DFT results

Cu9 Ga2 Ge1 (P4/mmm); r2SCAN; bare plasma frequency ωpl: 7.65 eV; rms Fermi velocity ⟨v_F²⟩^(1/2): 9.86 ×10⁵ m/s; bulk resistivity × electron mean free path: 8.61 ×10⁻¹⁶ Ω m²; minimum unscreened plasma frequency: 7.40 eV; Drude plasma energy (maximum over directions): 7.77 eV; ρλ product along the best axis: 8.29 ×10⁻¹⁶ Ω m²
Na2CO3 (soda ash) (C2/m), (001) face, terminated by a half-occupied layer of Na over O, from the bulk band edges; r2SCAN; conduction band minimum below the vacuum level: -0.80 eV
La4 Sb2 Sn1 (I-42d); r²SCAN+rVV10; Sn 5p orbital occupancy per atom: 3.0; normalized first moment of the occupied Sn 5p projected density of states about EF: -1.56 eV; Sb 5s orbital occupancy per atom: 1.5; normalized first moment of the occupied Sb 5s projected density of states about EF: -9.28 eV; Sb 5p orbital occupancy per atom: 3.6; normalized first moment of the occupied Sb 5p projected density of states about EF: -2.58 eV
Li1 Rh1 (P-6m2); HSE06; calculated bandgap energy: 0.00 eV [measured: band gap 0 eV (a metal, no gap)]
Br5 K1 Pb2 (112) (I4/mcm), terminated by a half-occupied layer of Br over a half-occupied layer of K2Pb2, Br, a half-occupied layer of Br and Pb, from the bulk band edges; HSE06; conduction band minimum below the vacuum level: 2.86 eV
zinc-blende aluminum antimonide, temperature: 300, mass of: Al, mass: 9.0; Boltzmann equation in r²SCAN+rVV10, with Al's mass set to 9; coherence fraction κC/(κP + κC) at 300 K from r2SCAN BTE calculations with one element's mass modified: 0.49 %; 4-phonon to total scattering rate ratio τ_4ph⁻¹/τ_tot⁻¹ for heat-carrying modes with one element's mass rescaled (phonon BTE, r2SCAN, 300 K): 15.0 %; mean free path Λ50 at which the normalized cumulative κ_lat reaches 0.5 (r²SCAN BTE, one element's mass modified, T = 300 K): 384.8 nm; lattice thermal conductivity along the a axis at 300 K from the Boltzmann transport equation in r2SCAN with the atomic mass of one element changed: 64.87 W/m·K; b-axis lattice thermal conductivity at 300 K (BTE, r2SCAN) with the atomic mass of one element changed: 64.87 W/m·K; κL along c at 300 K (r2SCAN BTE, mass of one atomic species changed): 64.87 W/m·K
Ac1 Cs1 O2 (P63/mmc); LDA (remark: without LO-TO splitting); maximum zone-center phonon frequency (no LO-TO splitting): 400 cm-1
Al2 As2 O1 Rb2 (C2/m); r2SCAN; average electron effective mass: 0.36 m0
Fm-3m CaS(100) on Fd-3m C(100); r²SCAN+rVV10; minimum atom–atom distance between film and substrate: 1.83 Å
O1 Se2 Sr3 (C2/c); HSE06; calculated min. direct gap: 3.57 eV; bandgap calculated with spin–orbit coupling (SOC): 3.48 eV
h-BN (P63/mmc), Be on B's site next to a vacancy of B; PBE0 (remark: Be_B–v_B(-4) may not be converged; Be_B–v_B can rearrange into a lower defect; v_B(-3) may not be converged; v_B can rearrange into a lower defect); Eb for Be_B^- + Vac_B^3- -> (Be_B-Vac_B)^4- (energy cost of separating the pair): -1.49 eV
MgAl2S4 (magnesium thioaluminate) (I-4); r²SCAN+rVV10; total magnetic moment per atom: 0.00 Bohr magnetons per atom
RhPt3B2 (C2/m); r2SCAN; Im ε_inter at ħω = 0.5 eV: 61; Im ε_inter at ħω = 0.75 eV: 26; Im ε_inter at ħω = 1 eV: 16; Im ε_inter at ħω = 1.25 eV: 15; Im ε_inter at ħω = 1.5 eV: 20; Im ε_inter at ħω = 2 eV: 16
Fe1 Ni2 O6 Sb1 (R3); r2SCAN; average iron spin moment with its induced spin polarisation included: 4.85 μB
LiTiCoGe (F-43m); r²SCAN shifted to the HSE06 gap; long-wavelength refractive index: 4.19; clamped-ion dielectric permittivity ε(∞): 17.6; n(589 nm): 5.60; photon energy at which the direct absorption coefficient reaches 1 μm⁻¹: 2.35 eV; calculated absorption threshold measured from the band-gap energy: 0.50 eV; photon energy at which the direct absorption coefficient reaches 10 μm⁻¹: 2.40 eV
Cs1 Cu2 In9 (P6/mmm); r²SCAN+rVV10; total magnetic moment per atom: 0.00 Bohr magnetons per atom
GdFeO3-type SRO, neutral O vacancy defect (Vac_O), site 8d at 0.22 0.53 0.72, O-rich; r2SCAN; formation energy before relaxation: 4.26 eV; change in total magnetic moment: 0.0 μB
Ba4 Er1 O12 Ru3 (C2/m); r2SCAN (remark: 4f moments left out; the magnetic order is undecided); total magnetic moment per atom: 0.00 Bohr magnetons per atom
K3 O6 Pa1 Sr2 (C2/m); r2SCAN; energy above the ground-state hull: 0.0 meV/atom; energy of cohesion: 5.29 eV per atom; mass per unit volume: 4.81 g/cm^3; spin-orbit-corrected formation energy per atom: -2.839 eV per atom
Ag1 P1 S4 Zn1 (I-4), free carriers (electrons); r²SCAN + SOC; thermopower at 300 K for a doping level of 1e+18 cm⁻³: -710 μV/K; thermopower at 300 K for a doping level of 1e+19 cm⁻³: -512 μV/K; thermopower at 300 K for a doping level of 1e+20 cm⁻³: -318 μV/K; thermopower at 300 K for a doping level of 1e+21 cm⁻³: -138 μV/K
Be1 Ge2 P1 Sb3 Zn1 (P1); HISS; calculated bandgap energy: 0.90 eV
LiEuPSe4 (Ama2); B3LYP; ΔEf: -1.05 eV per atom
BaZnF4 (barium zinc fluoride) (Cmc21), hole carriers; HSE06 + SOC; thermopower at 300 K for a doping level of 1e+18 cm⁻³: 812 μV/K; thermopower at 300 K for a doping level of 1e+19 cm⁻³: 614 μV/K; thermopower at 300 K for a doping level of 1e+20 cm⁻³: 415 μV/K; thermopower at 300 K for a doping level of 1e+21 cm⁻³: 216 μV/K
NaSn3SbTe5 (R3m), 121Sb Mössbauer spectrum; r²SCAN+rVV10; Sb Mössbauer isomer shift with respect to InSb: -6.79 mm/s
Ge1 Hf3 O8 (I-42m), C interstitial (C_i); r²SCAN, against HSE06's band edges; position of the defect's donor level below E_CBM: 2.86 eV; EA − EV: 3.53 eV; distance of the deepest charge transition level from the closer band edge: 2.86 eV
In1 La1 O6 W1 (P-31c); r2SCAN; average electron effective mass: 0.87 m0
La4AuIn3 (P4/mmm); r2SCAN; La 5d orbital occupancy per atom: 2.2; normalized first moment of the occupied La 5d projected density of states about EF: -1.87 eV; La 4f orbital occupancy per atom: 0.1; normalized first moment of the occupied La 4f projected density of states about EF: -1.26 eV; Au 5d orbital occupancy per atom: 9.6; normalized first moment of the occupied Au 5d projected density of states about EF: -4.87 eV
Ag1 Cu8 In3 (Cm), neutral In vacancy defect (Vac_In) (next to 3 Ag, 12 Cu and 1 In), 36-atom cell; LDA; mean density of states in a window of roughly ±0.4 eV centred on EF: 0.354 states/eV per atom
Mg6In2N (Fm-3m); r2SCAN; atomic volume: 19.2 Å^3/atom
As1 Ca1 N1 Pt1 (P4/nmm); LDA; atomic volume: 16.4 Å^3/atom
Al4 Cr2 Hf1 (I4/mmm); r2SCAN; reflectivity at 450 nm: 51 %; reflectivity at 550 nm: 48 %; reflectivity at 633 nm: 52 %; reflectivity at 650 nm: 52 %
Ir1 La4 Pt3 (Pmm2); r2SCAN; bulk modulus B0: 92 GPa